Measured properties

composition & method & unit cell volume [Å³] \\
\hline
DyPt2Ge2 (CeAl2Ga2 type, I4/mmm, Z = 2) & experiment & 183.6 \\
TiBe12 (I4/mmm, Z = 2, powder diffraction) & experiment & 226.4 \\
Hg2Cl2 (calomel, tetragonal, I4/mmm, Z = 2) & experiment & 218.8 \\
NaH (rocksalt, Fm-3m, 8 atoms per cell) & experiment & 115.6 \\